[GGA-PBEsol] B2 LaCd: calculated band gap Eg = 0.00 eV
[r²SCAN] CdAsP (space group I212121): calculated band gap Eg = 0.82 eV
[GGA-PBEsol] cubic CaPd intermetallic (space group Pm-3m), on the lattice of CaCd: calculated band gap Eg = 0.00 eV
[HSE06] tetragonal NaMn2SbSe (space group I4mm): calculated band gap Eg = 1.13 eV
[HSE06@PBE] NaCl-type LiI: calculated band gap Eg = 5.25 eV; vs experiment: band gap = 6.4 eV
[r²SCAN] HfFe6Ga6 (space group Immm): calculated band gap Eg = 0.00 eV
[GGA-PBEsol] BaAlSiH (space group P3m1), -1.6% uniaxial strain along [0001]: calculated band gap Eg = 0.57 eV
[HSE06] rhombohedral rubidium bismuth hafnium oxide RbBiHf2O6 (space group R3): calculated band gap Eg = 4.85 eV
[HSE06] orthorhombic barium nickel carbide BaNiC2 (space group Amm2): calculated band gap Eg = 0.87 eV
[GGA-PBE] cubic hafnium rhenium ruthenium silicide Hf2ReRu3Si2 (space group Pn-3m): calculated band gap Eg = 0.00 eV
[HSE06@PBE] w-BN (space group P63mc), -0.8% biaxial strain in the (11-20) plane: calculated band gap Eg = 6.53 eV; vs experiment: unstrained BN (hexagonal, P63/mmc): band gap = 6.4 eV (approximate)
[HSE06] tetragonal strontium tin fluoride SrSnF4 (space group P4/nmm): calculated band gap Eg = 4.29 eV